Calculated properties

triclinic tantalum vanadium fluoride Ta2VF12 (P-1)
functional: HSE06 hybrid DFT
calculated Eg (1L): 3.18 eV

monoclinic V-Mo-Pd compound VMo2Pd8 (C2/m)
functional: r2SCAN meta-GGA
magnetic moment per atom: 0.00 μB/atom

HfCuGa2 (Cmcm)
functional: r2SCAN meta-GGA
magnitude of the Cu quadrupole coupling constant: 14.9 MHz
highest nuclear quadrupole resonance frequency of copper: 7.43 MHz
principal EFG component Vzz at the Ga site: 5.44 ×10²¹ V/m²
gallium electric field gradient (EFG) asymmetry parameter: 0.18
magnitude of the Ga quadrupole coupling constant: 22.5 MHz
highest nuclear quadrupole resonance frequency of gallium: 11.3 MHz

monoclinic Mg-Au-Ga compound Mg4Au2Ga5 (P2/m)
functional: r2SCAN meta-GGA
remark: metallic, and in good metals electrons carry most of the heat
bulk modulus divided by modulus of rigidity: 2.21
longitudinal sound velocity vL: 3.95 km s⁻¹
transverse wave speed cT: 2.10 km s⁻¹
mean acoustic wave velocity: 2.35 km s⁻¹
T_Debye: 265 K
minimum phonon thermal conductivity: 0.65 W/mK

SrAgAu2In (I-4m2)
functional: r2SCAN meta-GGA
stiffness coefficient c11: 78.7 GPa
stiffness coefficient c12: 59.0 GPa
stiffness coefficient c13: 63.7 GPa
stiffness coefficient c33: 114 GPa
stiffness coefficient c44: 22.0 GPa
stiffness coefficient c66: 20.1 GPa

hexagonal calcium zinc oxide CaZn2O3 (P6_3mc)
functional: r2SCAN meta-GGA
hole effective mass mh* harmonically averaged over directions: 1.165 mₑ

D024 HfPt3 (P6_3/mmc)
functional: r2SCAN meta-GGA
average Bader charge of Hf: 2.01 e
average Bader charge of Pt: -0.67 e

ErScS3 (Pnma)
functional: r2SCAN meta-GGA
specific heat at constant volume at 298 K: 0.368 kJ/(kg K)

K3As (P63/mmc)
functional: HSE06 hybrid DFT
calculated smallest direct band-gap energy Eg,dir: 0.79 eV

orthorhombic potassium lithium phosphide K2LiP (Cmcm)
functional: r2SCAN+rVV10
energy above the hull (EAH): 0.0 meV/atom
atomisation energy per atom: 2.27 eV atom⁻¹
D_calc: 1.72 g/cc

cubic rubidium rhenium fluoride RbReF6 (Fm-3m)
functional: DFT (PBEsol)
remark: doubtful
Poisson's ratio (Hill): 0.364

orthorhombic Ni-Au-In-Bi compound Ni10Au2In3Bi (Pmmm)
functional: r2SCAN meta-GGA
formation energy from the elements: 0.03 eV atom⁻¹

orthorhombic Co-Pt compound Co2Pt7 (Fmmm)
functional: r2SCAN meta-GGA
average Bader charge of Co: 0.73 e
average Bader charge of Pt: -0.21 e

monoclinic barium bismuth oxide Ba2Bi2O7 (C2/m), under biaxial strain of -2.4% in the (010) plane
functional: GW (G0W0 from r2SCAN)
calculated E_gap: 2.96 eV

2H-silicon carbide (P6_3mc), uniaxial strain ∥ [11-20]: +1%
functional: r2SCAN meta-GGA
lowest ω_opt(Γ) (< 0 if imaginary): 270.6 cm^-1
lattice thermal conductivity at room temperature, averaged over x, y and z: 438.5 W/mK
lattice thermal conductivity perpendicular to the c axis at room temperature: 461.1 W/mK
lattice thermal conductivity κL along c at room temperature: 393.2 W/mK
mean κ_lat of the monoisotopic crystal at room temperature: 492.0 W/mK
experiment: unstrained SiC (6H, P63mc): thermal conductivity = 4.9 W/(cm K), or 490 W/(m K) (300 K), thermal conductivity = 273 W/(m K) (single crystal, along c, 300 K, semi-insulating); unstrained SiC (α, P63mc): thermal conductivity = 490 W/(m K) (in the basal plane)

TiS2 (P63/mmc)
functional: r2SCAN+rVV10 and r2SCAN
average electronic contribution to the dielectric constant: 14.30
experiment: TiS2 (P-3m1): electronic permittivity = 13.7 (in the basal plane, infrared reflectivity)

cubic copper molybdenum telluride Cu3MoTe4 (P-43m)
functional: r2SCAN+rVV10
formation energy from the elements: -0.11 eV atom⁻¹

Ag2CdSnTe2Se2 (Fmm2)
functional: HSE06 hybrid DFT
calculated E_gap: 0.41 eV

CrNiSi (P-62m)
functional: r2SCAN meta-GGA
principal EFG component Vzz at the Cr site: 0.88 ×10²¹ V/m²
chromium electric field gradient (EFG) asymmetry parameter: 0.51
magnitude of the Cr quadrupole coupling constant: 3.21 MHz
highest nuclear quadrupole resonance frequency of chromium: 1.67 MHz
principal EFG component Vzz at the Ni site: -1.48 ×10²¹ V/m²
nickel electric field gradient (EFG) asymmetry parameter: 0.87

Tl3PbZn2F9 (P-3m1)
functional: r2SCAN meta-GGA
electron effective mass in the ab plane: 1.0 mₑ
electron effective mass me* along the c direction: 0.89 mₑ

orthorhombic Ag2CdSiS4 (Pmn2_1)
functional: r2SCAN meta-GGA
bulk modulus: 61 GPa

monoclinic AgPu(SO4)2 (C2/m)
functional: r2SCAN+U
energy above the hull (EAH): 13 meV/atom
D_calc: 5.25 g/cc

tetragonal copper gold tantalum telluride Cu2AuTaTe4 (P-42m), temperature: 300
functional: Boltzmann equation in r2SCAN+rVV10
average κL at room temperature (BTE, r2SCAN): 3.23 W/mK
r2SCAN BTE phonon thermal conductivity κph in the direction of poorest heat conduction at room temperature: 3.01 W/mK
ratio of largest to smallest principal lattice thermal conductivity at room temperature from the phonon Boltzmann equation at the r²SCAN level: 1.11
⟨Γ/ω⟩ (phonon BTE, r2SCAN, 300 K): 1.69 %
proportion of κL due to wave-like phonon tunnelling at room temperature (Boltzmann equation, r2SCAN): 1.35 %

Zr6GaBi2 (P-62m)
functional: r2SCAN meta-GGA
Re(ε) at 633 nm: -1.7
imaginary relative permittivity (2nk) at 633 nm: 23

triclinic lanthanum iridium oxide LaIrO5 (P-1)
functional: r2SCAN meta-GGA
calculated E_gap: 0.00 eV

monoclinic calcium gallium ruthenium oxide Ca2GaRuO6 (P2_1/c)
functional: r2SCAN meta-GGA
bulk modulus divided by modulus of rigidity: 2.06
longitudinal sound velocity vL: 7.62 km s⁻¹
transverse wave speed cT: 4.13 km s⁻¹
mean acoustic wave velocity: 4.61 km s⁻¹
T_Debye: 615 K
minimum phonon thermal conductivity: 1.8 W/mK

KGdCuO3 (C2/m)
functional: r2SCAN meta-GGA
Cu–O nearest-neighbor distance: 1.92 angstrom
Gd–O nearest-neighbor distance: 2.30 angstrom
K–O nearest-neighbor distance: 2.65 angstrom

trigonal bismuth manganese oxynitrate (P312)
functional: r2SCAN+U+rVV10
cell volume per atom: 12.1 A^3/atom

orthorhombic Cu2SiS3 (Cmc2_1)
functional: TASK
calculated lowest direct bandgap: 2.187 eV
experiment: Cu2SiS3 (Cc): band gap = 2.56 eV (powder)

Y8Al (I4/mmm), (110) surface, 14.8 Å film
functional: PET-OMat-S (machine-learned potential)
surface energy per unit area: 0.79 J/m^2

TiTa2Nb2 (C2/m)
functional: r2SCAN meta-GGA
first-neighbor distance r(Nb–Nb): 2.79 angstrom
Ta–Nb nearest-neighbor distance: 2.81 angstrom
first-neighbor distance r(Ti–Ti): 2.85 angstrom

tetragonal Rb-Mg-Bi compound RbMg4Bi3 (P4/mmm)
functional: r2SCAN meta-GGA
cell volume per atom: 32.8 A^3/atom